First-principles data

* CdZn₂Se₃ (P2₁/m), atomically thin sheet, 1 layer thick: rVV10 energy of cleavage 0.40 J/m2
* CaC₁₈ (P6̄2m): r²SCAN+rVV10 Re(ε) at 633 nm -1.7, optical dielectric constant (imaginary part, 633 nm) 2.3
* LaMgZn₁₇ (R3m): DFT (r2SCAN) La-5d N(EF) per eV per La atom 0.60, La-4f N(EF) per eV per La atom 0.088, Zn-3d N(EF) per eV per Zn atom 0.005
* Fe₂Al₂Si₃ (Fmm2): DFT (r2SCAN) mass density 4.58 g/cm3, E_compound − E_competing phases 262 meV per atom, atomization energy per atom 4.35 eV per atom, N(EF) 0.19 per eV per atom
* C₁₀H₁₁ClO₂ (P1̄): r²SCAN+rVV10 energy above the ground-state hull 192 meV per atom, atomization energy per atom 4.80 eV per atom, mass density 1.50 g/cm3
* RbTlS (P3m1), (112̄0) slab, d_slab = 8.6 Å: r²SCAN+D3(BJ)-ATM surface electron affinity χ 1.57 eV
* Ba8AuN2 (C2/c): r²SCAN+rVV10 atomization energy per atom 3.27 eV per atom, mass density 3.98 g/cm3, formation energy per atom including spin-orbit coupling -0.433 eV per atom
* Ti₂TaMo₂ (R3̄m): DFT (r2SCAN) mass density 9.48 g/cm3, E_compound − E_competing phases -5 meV per atom, atomization energy per atom 5.83 eV per atom, N(EF) 1.08 per eV per atom
* CoMnFe(PO₄)₃ (Pm): r²SCAN+U Co 3d orbital occupancy per atom 6.8, cobalt 3d band centre (filled states only, valence band top at zero) -5.26 eV, Mn 3d orbital occupancy per atom 4.9, manganese 3d band centre (filled states only, valence band top at zero) -3.55 eV, Fe 3d orbital occupancy per atom 5.6, iron 3d band centre (filled states only, valence band top at zero) -6.15 eV
* cubic Y2O3 (Ia-3), Zn on Y's site: hybrid DFT (HSE06) metastable charge-state transition level (2-/-) referenced to the VBM 5.55 eV, metastable charge-state transition level (2-/-) under the CBM 0.11 eV
* Y₇Ir₂S₂ (Imm2): DFT (r2SCAN) elastic stiffness C44 29.3 GPa, elastic stiffness C55 49.0 GPa, elastic stiffness C66 45.0 GPa
* MnGaAlSe4 (I-4), at 600 K: r²SCAN+rVV10 lattice thermal conductivity κL in the a direction 2.6 W m⁻¹ K⁻¹, lattice thermal conductivity κl in the b direction 2.6 W m⁻¹ K⁻¹, lattice thermal conductivity along [001] 3.5 W m⁻¹ K⁻¹
* AlAs (aluminium arsenide) (P4₂/mnm): DFT (r2SCAN) mass density 3.534 g/cm3, average distance from each atom to its closest neighbor 2.440 Å, a-axis length 6.892 Å, cell length c 4.033 Å, min. NN distance for Al 2.440 Å [measured: AlAs (cubic, F-43m): density 3.76 g/cm³ (300 K)]
* Ba₂Zn₂PAsO (Cm): DFT-PBEsol average volume per atom 21.4 Å^3/atom
* Ca3LaV4O12 (Pm): hybrid DFT (HSE06) largest absolute integrated magnetization in any V atomic sphere 0.97 μB
* rock salt thulium monosulphide: r²SCAN+rVV10 variation of reflectance R with polarisation at 1064 nm 0 points
* La₅Ru₃Al₂ (I2₁3): DFT (r2SCAN) calculated bandgap energy 0.00 eV
* t-lithium manganese dioxide: r²SCAN+U shifted to the HSE06 gap lowest photon energy with direct absorption coefficient α_dir ≥ 1 μm⁻¹ 3.57 eV, calculated energy difference ΔE (absorption onset minus band gap) 0.15 eV, absorption coefficient at 589 nm from direct transitions 0.00 per μm, ideal solar cell efficiency for a 0.5 μm thick absorber with direct absorption only 1.0 %
* BaZr₄Se₈ (R3̄m): r²SCAN+rVV10 mean net atomic charge of Ba from Bader analysis 1.50 e, mean net atomic charge of Zr from Bader analysis 1.93 e, mean net atomic charge of Se from Bader analysis -1.16 e
* Ga₃HfCl₇ (Cm): r²SCAN+rVV10 shifted to the HSE06 gap static refractive index n(0) 2.07, electronic contribution to the dielectric constant 4.28, refractive index n (λ = 589 nm) 2.16, long-wavelength Δn 0.086, Δn(589 nm) 0.114, νd 15
* Eu₂(CN₂)Br₂ (C2/m): r²SCAN shifted to the HSE06 gap static refractive index n(0) 1.92, electronic contribution to the dielectric constant 3.70, refractive index n (λ = 589 nm) 1.99, long-wavelength Δn 0.208, Δn(589 nm) 0.223, νd 14
* amorphous Si80Al12Ca8 oxide: r²SCAN+rVV10 (remark: a learned potential made the glass) high-frequency dielectric constant 2.25, ε(0) 4.69
* Ba4SSe3 (R-3m): DFT (r2SCAN) lowest ω_opt(Γ) (< 0 if imaginary) 49.16 cm-1, lattice thermal conductivity at room temperature, averaged over x, y and z 4.802 W m⁻¹ K⁻¹, lattice thermal conductivity perpendicular to the c axis at room temperature 4.858 W m⁻¹ K⁻¹, lattice thermal conductivity parallel to c (300 K) 4.690 W m⁻¹ K⁻¹, lattice thermal conductivity (κxx + κyy + κzz)/3 at room temperature with one isotope per element 4.868 W m⁻¹ K⁻¹
* LaNi (Cmcm): r²SCAN+D3 a-axis length 3.788 Å, b lattice parameter 10.854 Å, cell length c 4.310 Å [measured: a = 3.907, b = 10.81, c = 4.396 Å (on the paper's own axes)]
* ordered SnTe₀.₅S₁.₅ (C2/m), Te_Sn, 4g site at (0, 0.25, 0), under growth conditions most favorable to the defect: r²SCAN+rVV10 with HSE06 band edges (remark: further charges may be stable) formation energy E_f of the defect with charge 0 for a Fermi level at the top of the valence band 0.59 eV
* Cu3PdO4 (Cmmm): r²SCAN+U formation energy per atom -0.78 eV per atom
* P4/mmm TiAl(001) on R32 Ni3Se2(10-11): r²SCAN+rVV10 work of separation W_sep 3.38 J/m2, shortest interatomic distance across the interface 2.43 Å, work function of TiAl minus that of Ni₃Se₂ 0.0877 eV
* ordered NbReS₀.₅Te₃.₅ (P3m1): DFT-PBEsol (remark: doubtful) spin polarization around the Fermi energy 4.20 %
* NbAu₂ (P6/mmm): DFT (r2SCAN) spectral extent of optical hyperbolicity 0.20 eV, avg. Im ε_inter for λ from 800 to 2500 nm 25
* BaAgRhF6 (P312): DFT (r2SCAN) (remark: has imaginary modes) electronic contribution to the dielectric constant 2.54, n 1.59, Δn 0.072, reflectivity below the band gap 0.052, electronic polarizability 12.7 Å³ per formula unit, ωLO,max 549 cm-1
* Lu₄Ir₇Ge₆ (Im3̄m): DFT (r2SCAN) Ge 4s orbital occupancy per atom 1.3, Ge 4s-band center vs. EF (occupied states) -9.59 eV, Ge 4p orbital occupancy per atom 2.9, Ge 4p-band center vs. EF (occupied states) -3.94 eV
* Fe₂AlSi (P4/mmm): DFT (r2SCAN) Fe 3d orbital occupancy per atom 7.2, Fe 3d-band center vs. EF (occupied states) -1.55 eV, Al 3p orbital occupancy per atom 2.2, Al 3p-band center vs. EF (occupied states) -4.53 eV, Si 3p orbital occupancy per atom 2.8, Si 3p-band center vs. EF (occupied states) -4.83 eV